First-principles data

Measurements on PbTaSe2 (P-6m2) find a Debye temperature of 144 K (single crystal, calorimetric, low-temperature heat capacity). Calculations on PbTaSe2 (P-6m2) with r2SCAN0 yield a Debye temperature of 195 K.
Experimentally, Bi2O3 (P21/c) has a Debye temperature of 316 K (α). With B3LYP, we obtain for bismite (Bi2O3) a Debye temperature of 207 K.